{"formula": "BiSrRb", "sg": "#129", "xc": "r2SCAN+rVV10", "magnetic moment [μB per atom]": 0.00}
{"formula": "MnLa₄OSe₆", "sg": "#186", "measured": "volume 24.31 Å³/atom (diffraction)", "xc": "r2SCAN", "volume [Å³ per atom]": 24.7}
{"formula": "HgAg₂SiTeSe₃", "sg": "#8", "xc": "r2SCAN + SOC", "remark": "The undoped crystal's own electrons and holes change the coefficient by 10 μV/K or more up to 10¹⁹ per cm³ at 600 K and up to 10²⁰ at 900 K, and the second set's often at heavier doping and lower temperature too. Those values, of which some even have their sign reversed, hang on the gap, and on giving electrons and holes the same relaxation time. r2SCAN usually makes a gap too narrow. HSE06 gives these bands a gap of 0.81 eV", "undoped carriers of each sign (300 K) [per cm³]": 1.5e+16, "undoped carriers of each sign (600 K) [per cm³]": 1.1e+18, "undoped carriers of each sign (900 K) [per cm³]": 6.1e+18}
{"formula": "NbV3Sn2C2", "sg": "P3m1", "xc": "r2SCAN", "mean Bader charge (Nb) [e]": 1.23, "mean Bader charge (V) [e]": 1.23, "mean Bader charge (Sn) [e]": -0.62, "mean Bader charge (C) [e]": -1.85}
{"formula": "PbAgTl₂Br₅", "sg": "#36", "xc": "r2SCAN+rVV10", "volume [Å³ per atom]": 31.7}
{"formula": "Ti₄Ni₁₅O₂₄", "sg": "#164", "xc": "r2SCAN+U", "shear modulus [GPa]": 81.0, "Young's modulus [GPa]": 213, "Poisson ratio": 0.32, "density [g/cm³]": 5.57, "hydrostatic bulk modulus [GPa]": 194, "universal anisotropy index": 0.01}
{"formula": "SnNbHf₂", "sg": "#123", "xc": "r2SCAN", "formation energy [eV per atom]": -0.28}
{"formula": "ZrNpSr₂O₆", "sg": "#12", "xc": "r2SCAN", "sizes of spin moments (with spin-orbit coupling, Np) [μB]": 2.44}
{"formula": "BeKPO₄", "sg": "#33", "xc": "r2SCAN", "density [g/cm³]": 2.72, "energy above competing phases [meV/atom]": -85, "cohesive energy [eV/atom]": 5.47}
{"formula": "Na₂SeO₄", "sg": "#70", "xc": "r2SCAN", "highest phonon frequency [cm-1]": 926, "highest longitudinal phonon frequency at gamma [cm-1]": 926, "mean phonon frequency [cm-1]": 348, "Debye temperature of the mean phonon frequency [K]": 668, "widest phonon gap [cm-1]": 375, "zero point energy [meV/atom]": 64.7}
{"formula": "Ag₂Zr", "sg": "#139", "case": "neutral zirconium-site vacancy, Zr-rich conditions", "xc": "r2SCAN", "remark": "Another defect let the crystal relax to a form that is 6 meV per atom lower, so the crystal may be unstable, though in a metal so small a gain may come from the sampling of k-points", "unrelaxed formation energy [eV]": 1.58, "change of net moment [μB]": 1.1}
{"formula": "NpSe2S", "sg": "P21/m", "xc": "r2SCAN+rVV10", "hole mass (along b) [m_e]": 0.24, "hole mass (along a) [m_e]": 0.28}
{"formula": "MnCrGeO6", "sg": "P42nm", "case": "at 300 K", "xc": "r2SCAN+U", "frequency below which heat is carried (50%) [cm-1]": 114, "frequency below which heat is carried (90%) [cm-1]": 263}
{"formula": "SnBeP₂", "sg": "#115", "case": "(110) surface plane", "xc": "the study of adsorption in HSE06+D4 (starting from r2SCAN+rVV10's structures)", "adsorption energy of CO by HSE06+D4 [eV]": -0.72}
{"formula": "m-ZrO₂", "case": "complex of zirconium-site tantalum and oxygen-site chlorine", "xc": "HSE06", "remark": "shallow levels aren't counted", "highest stable charge [e]": 4, "lowest stable charge [e]": -2}
{"formula": "LiBa2CuAs2", "sg": "P-6m2", "xc": "PBEsol0", "theoretical band gap [eV]": 1.70}